First-principles data

ordered AlAs0.75P0.25 in P-43m | LAK | volume: 22.8 Å^3/atom
LiGeP in P63mc | r2SCAN | volume: 18.8 Å^3/atom
B2 RuAl in Pm-3m, -2% biaxial strain parallel to (001) | PBE | volume: 13.3 Å^3/atom; vs experimental value: unstrained RuAl (Pm-3m): volume = 13.39 Å³/atom (diffraction)
Ca3B2O4F4 in C2 | r2SCAN | volume: 12.3 Å^3/atom
AcMgTl2 in Fm-3m | r2SCAN | volume: 29.7 Å^3/atom
ordered Ga0.125Al0.875 in P4/mmm | r2SCAN | volume: 16.0 Å^3/atom
fcc Pd | GFN1-xTB (tight binding) | volume: 15.8 Å^3/atom; vs experimental value: volume = 14.71 Å³/atom (diffraction)
NaRhSe2 in R-3m | r2SCAN | volume: 20.4 Å^3/atom
GaOCl in Pmmn | r2SCAN+rVV10 | volume: 15.9 Å^3/atom
Pd5NiGe3 in Amm2 | PBEsol | volume: 14.2 Å^3/atom
β1-Cu3Al in Fm-3m, +1.6% biaxial strain parallel to (001) | EAM (force field) | volume: 11.4 Å^3/atom
RbNaMgO2 in C2/c | r2SCAN | volume: 15.8 Å^3/atom
Li4NiCu7Si4 in P-43m | r2SCAN | volume: 11.4 Å^3/atom
rhombohedral BaTiO3 in R3m, -1.5% uniaxial strain along [0001] | PBEsol | volume: 12.6 Å^3/atom; vs experimental value: unstrained BaTiO3 (R3m): volume = 12.84 Å³/atom (diffraction)
URuGe in Pnma | r2SCAN | volume: 18.8 Å^3/atom
Al3BO6 in P31m | r2SCAN | volume: 9.3 Å^3/atom
NaLaHg2F8 in I422 | r2SCAN | volume: 14.7 Å^3/atom
Mg2Ni6BH in P4/mmm | r2SCAN | volume: 10.3 Å^3/atom
NaLi2AlF6 in R3 | r2SCAN | volume: 10.0 Å^3/atom
Ba2CoFe2O7 in P-421m | r2SCAN+U | volume: 16.3 Å^3/atom
Tl3AlF6 in I4/m | r2SCAN+rVV10 | volume: 16.8 Å^3/atom
NaCl-type LaS, +1% biaxial strain parallel to (001) | PBEsol | volume: 24.9 Å^3/atom; vs experimental value: unstrained LaS (Fm-3m): volume = 25.08 Å³/atom (diffraction)
In2Al2AsSb3 in Imm2 | r2SCAN | volume: 25.0 Å^3/atom
B1 CdTe | HSE06 | volume: 28.0 Å^3/atom; vs experimental value: CdTe (F-43m): volume = 34.01 Å³/atom (diffraction)